Calculated properties

Within LDA, CrB-type NiB ((100) biaxial strain, ε<sub>∥</sub> = -3.6%, ε<sub>⊥</sub> = 0) is found to have a DOS near E<sub>F</sub> (about ±0.2 eV) of 0.259 states/eV per atom, an average electron speed at the Fermi level of 4.650 10⁵ m/s, a strain-induced change in total energy of 48.65 meV/atom and a mean in-plane stress (negative in compression) of -31.01 GPa.
Ba5PdPb4 (P-1) was studied in r²SCAN, where its ΔE<sub>f</sub> equals -0.71 eV atom⁻¹.
Pt/Rh(111) at +2% strain, 100 °C was studied in RPBE, where its ε<sub>d</sub> equals -2.38 eV and its min. ΔE<sub>ex</sub> with the 2nd layer equals 0.40 eV.
LiPt (P-6m2) was studied in PW91, where its average electron speed at the Fermi level equals 8.855 10⁵ m/s, its polarization-averaged intraband plasma energy equals 6.973 eV, its Drude plasma frequency for light polarized in the basal plane equals 8.181 eV, its unscreened plasma frequency along c equals 3.469 eV, its ρ<sub>0λ</sub> averaged over transport directions equals 9.559 10⁻¹⁶ Ω m² and its product of resistivity and electron mean free path in the ab plane equals 7.130 10⁻¹⁶ Ω m².
Within PET-MAD-S 1.6+D3(BJ) (machine-learned potential), a nanosheet of GaS (#160) (3 layers thick) is found to have a cleaving energy of 0.30 J/m².
MoNbTe<sub>4</sub> (#187) was studied in rVV10, where its volume equals 27.3 A^3/atom.
Within GGA-PBEsol, EuScMn4P4 (P2/m) (+2.4% uniaxial strain along [010], other dimensions held) is found to have a maximum site-projected spin moment of 6.357 Bohr magnetons, a strain-induced change in total energy of 5.124 meV/atom and an axial stress under uniaxial loading (tensile positive) of 4.716 GPa.
Within r2SCAN+rVV10, KAgCrO4 (Cmcm) is found to have a ρ of 4.19 g/cc, an energy above the convex hull of competing phases of 21 meV/atom and an energy of cohesion of 4.42 eV atom⁻¹.
HfSiC<sub>2</sub> (#160) (biaxially strained by +2.4% in the (0001) plane) was studied in r²SCAN, where its volume equals 13.6 A^3/atom.
Within r²SCAN, CoMnY<sub>2</sub>Si<sub>2</sub> (#129) is found to have a largest atomic magnetic moment of 3.52 Bohr magnetons, a μ_0M_s of 0.00 T, a magnitude of the spin polarization at the Fermi level of 0.0 % and an energy of the lowest non-ferromagnetic order relative to the ferromagnetic state of -83.9 meV per magnetic atom.
Within GGA-PBE, Hg<sub>3</sub>Zr(111) surface (#221) is found to have a WF of 4.08 eV.
NbTaO<sub>2</sub>Cl<sub>4</sub> (#5) (gap: HSE06, wavelength: 378, thickness: 500) was studied in r2SCAN+rVV10 with independent particles and HSE06's gap, where absorption reaches 1 per μm (remark: by direct transitions alone, 0.33 eV above the indirect gap), where its photon energy at which the absorption coefficient reaches 1 μm⁻¹ equals 2.06 eV.
ZnMn2O3 (P-3m1) was studied in r²SCAN, where its ρ equals 5.93 g/cc, its energy above the convex hull of competing phases equals 63 meV/atom and its energy of cohesion equals 4.49 eV atom⁻¹.
Within GGA-PBEsol, ordered Mg<sub>0.25</sub>Zn<sub>0.75</sub>O (#221) is found to have a Hill shear modulus of 82.46 GPa, an isotropic Young's modulus in the Voigt–Reuss–Hill (VRH) scheme of 214.7 GPa, a largest normal-mode wavenumber at the simulation cell's Brillouin-zone center of 474.6 cm-1, an excess enthalpy over a mechanical mixture of Fm-3m MgO and Fm-3m ZnO of -6.230 meV/atom, a Hill-averaged Poisson ratio of 0.302 and a polycrystalline longitudinal sound velocity of 6.895 km/s.
Within r²SCAN, H-phase Ti<sub>2</sub>CS ((0001) biaxial strain, ε<sub>∥</sub> = +2%, ε<sub>⊥</sub> = 0) is found to have a DOS near E<sub>F</sub> (about ±0.2 eV) of 0.286 states/eV per atom, a strain-induced change in total energy of 13.56 meV/atom and a mean in-plane stress (negative in compression) of 8.311 GPa.
α-Sn (#227) (biaxially strained by -3% in the (001) plane) was studied in MACE-MPA-0 (machine-learned potential) (remark: without LO-TO splitting), where its highest-frequency Γ mode without LO–TO splitting equals 165 cm-1. Experimentally, Sn (alpha-Sn, diamond structure, Fd-3m) has a highest zone-centre phonon of 197 cm⁻¹ (film, Raman spectroscopy).